Calculated properties

Crystal & Symmetry & Case & measured & Theory & Atomic volume [Å^3/atom] \\
\hline
Fe$_4$KSi$_3$O$_{12}$ & P1, #1 & - & - & r²SCAN+U & 12.5 \\
IrCa$_2$Sr & Pnma, #62 & - & - & DFT (r2SCAN) & 30.4 \\
PbTiZrN$_2$ & Cmcm, #63 & - & - & BEEF-vdW & 18.4 \\
Pt2B & P63/mmc & +0.75% biaxial strain in the (0001) plane & - & HISS+SOC & 12.6 \\
RuPdSi4 & R-3m & - & - & PET-OMat-S (machine-learned potential) & 15.7 \\
Al$_3$Pt$_2$Sc$_2$Si & Cm, #8 & - & - & DFT (r2SCAN) & 16.8 \\
NaSe$_3$ & Imm2, #44 & - & - & SevenNet-0 (machine-learned potential) & 27.0 \\
Zn$_2$Rh$_4$FeSi & P4/mmm, #123 & - & - & DFT (r2SCAN) & 13.0 \\
BaMoWO6 & P312 & - & - & DFT (PBEsol) & 15.2 \\
dipalladium silicide & I4/mmm, #139 & - & Pd2Si (P-62m): volume 13.94 Å³/atom (diffraction) & DFT (r2SCAN) & 15.3 \\
CuSrO$_2$ & Cmcm, #63 & - & - & DFT (PBEsol) & 14.0 \\
Rh2As & Fm-3m & - & - & GAM & 15.6 \\
Ni3Al4Ge3 & Im-3m & - & - & DFT (r2SCAN) & 14.8 \\
ordered TiFeIrIn$_{0.5}$Ga$_{0.5}$ & P$\bar{4}$m2, #115 & - & - & DFT (r2SCAN) & 14.6 \\
In$_2$GaAsBi$_2$ & I$\bar{4}$m2, #119 & - & - & r²SCAN+SOC & 33.1 \\
AgCu2BiSe4 & Fmm2 & - & - & r²SCAN+D3(BJ)-ATM & 24.6 \\
Bi3CuO6 & P21 & - & - & r²SCAN+U & 15.2 \\
Rb2GeCl4 & C2/m & - & - & DFT (PBEsol) & 28.5 \\
La2C3 & I-43d & - & volume 17.14 Å³/atom (diffraction) & DFT (r2SCAN) & 17.2 \\
CaTe2O7 & Imma & - & - & DFT (r2SCAN) & 13.3 \\
SnIn$_3$Au & C2/m, #12 & - & - & DFT (r2SCAN) & 25.7 \\
Zn3In2S6 & P3m1 & - & volume 22.29 Å³/atom (diffraction) & AM05 & 21.3 \\
Sn$_3$Fe$_6$SiGe$_2$ & Immm, #71 & - & - & AM05 & 12.9 \\
PtBaSi$_3$ & I4mm, #107 & - & - & DFT (r2SCAN) & 19.7 \\
B2 CdLa & - & - & volume 29.89 Å³/atom (diffraction) & BEEF-vdW & 31.2 \\
ZnCo$_4$Sc & F$\bar{4}$3m, #216 & - & - & MS-B86bl & 12.9 \\
V$_2$Ta Laves phase & Fd$\bar{3}$m, #227 & - & volume 15.29 Å³/atom (diffraction) & vdW-DF-cx & 14.6 \\
DyTi2In3Ga & Fmm2 & - & - & PET-OMat-S (machine-learned potential) & 20.9 \\
AlGa$_3$O$_3$ & P$\bar{1}$, #2 & - & - & DFT (r2SCAN) & 13.5 \\
HgPbBaCl$_6$ & P$\bar{3}$1c, #163 & - & - & r²SCAN+rVV10 & 31.9 \\
GaCr$_2$Ge & Cmmm, #65 & - & - & DFT (r2SCAN) & 16.4 \\
AlNaSi & P4/nmm, #129 & - & volume 21.03 Å³/atom (diffraction) & MACE-MPA-0 (machine-learned potential) & 20.4 \\